DFT results

| Crystal | Symmetry | Method | ΔEf [eV/atom] | measured |
|---|---|---|---|---|
| trigonal ZrTe2 | P-3m1 | vdW-DF-cx | -0.89 | formation enthalpy = -294.1 kJ/mol (powder, 298.15 K, fluorine combustion calorimetry) |